Computed values

When UO2(SO4) (uranyl sulfate) in P2_1/c is calculated with HSE06+D3, the cell volume per atom is 14.5 Å3/atom. When UO2(SO4) (P21/c) is measured, the volume is 15.08 Å³/atom (diffraction).
We ran DFT-PBE on zirconium vanadium silicide (ZrVSi) in Pnma and found that its cell volume per atom is 16.4 Å3/atom. As measured, ZrVSi (P4/nmm) has a volume of 16.41 Å³/atom (diffraction).
We ran DFT-PBE on Ru5Pt in R32 and found that its cell volume per atom is 14.0 Å3/atom.
We ran MS2 on sodium calcium fluoride (NaCaF3) in Pm-3m and found that its cell volume per atom is 17.1 Å3/atom.